DFT results

Calculations on Ir2B3 (R-3m) with r²SCAN yield a bulk modulus of 300 GPa.

With PET-OMAD-S (machine-learned potential), we obtain for orthorhombic palladium monosilicide a bulk modulus of 158 GPa.

With PBE, we obtain for Zr3Si2B4 (Immm) a bulk modulus of 179 GPa.

Calculations on Mg2Gd2Sr (I4/mmm) with PBE yield a bulk modulus of 28 GPa.

Calculations on monoclinic ReO2 (P21/c) with PBE yield a bulk modulus of 281 GPa.

With PBEsol, we obtain for CuAu-ordered InGaP2 (P-4m2) a bulk modulus of 76 GPa.

Calculations on In2Cd (Fm-3m) with r²SCAN yield a bulk modulus of 41 GPa.

Calculations on GdNaK2F6 (Fm-3m) with r²SCAN yield a bulk modulus of 37 GPa.

Calculations on Rh2KTe2 (I4/mmm) (nonmagnetic calculation) with r²SCAN yield a bulk modulus of 41 GPa.

Calculations on NbNaB4 (Immm) with PBE yield a bulk modulus of 168 GPa.

With PBEsol, we obtain for CSi3 (P-4m2) a bulk modulus of 128 GPa.

Calculations on ZrHfC (R3m) with PBEsol yield a bulk modulus of 137 GPa.

Calculations on Mo2WTa (Fm-3m) with PET-MAD-S 1.6 (machine-learned potential) yield a bulk modulus of 200 GPa.

With PBEsol, we obtain for ordered Sc0.25In0.75N (Pm-3m) a bulk modulus of 185 GPa.

With PBEsol, we obtain for zinc-blende CdTe (F-43m) a bulk modulus of 42 GPa. Experimentally, it has a bulk modulus of 42 GPa (zincblende, powder, high-pressure XRD).

With r²SCAN, we obtain for KAlGeO4 (I-4) a bulk modulus of 51 GPa.

Calculations on ScInN2 (R3m) with PBEsol yield a bulk modulus of 142 GPa.

With PBEsol, we obtain for AlB2-type zirconium diboride a bulk modulus of 251 GPa. In experiments on ZrB2 (P6/mmm), the bulk modulus is 215 GPa (AlB2 type).

Calculations on TiIr2W (P4/mmm) with PBEsol yield a bulk modulus of 296 GPa.

With PET-OMAD-S (machine-learned potential), we obtain for ordered InP0.5Sb0.5 (P-4m2) a bulk modulus of 51 GPa.

With PBEsol, we obtain for magnesium germanium nitride (R-3m) a bulk modulus of 199 GPa.

Calculations on TaNb (Pm-3m) with PBEsol yield a bulk modulus of 195 GPa.

With LDA, we obtain for CuAu3 (Pm-3m) (on the lattice of LiAu3) a bulk modulus of 183 GPa.

Calculations on silver antimony telluride (R-3m) with r2SCAN+rVV10 yield a bulk modulus of 57 GPa. As measured, AgSbTe2 (rocksalt (B1), disordered Ag/Sb, Fm-3m) has a bulk modulus of 45 GPa (powder, 300 K, high-pressure X-ray diffraction).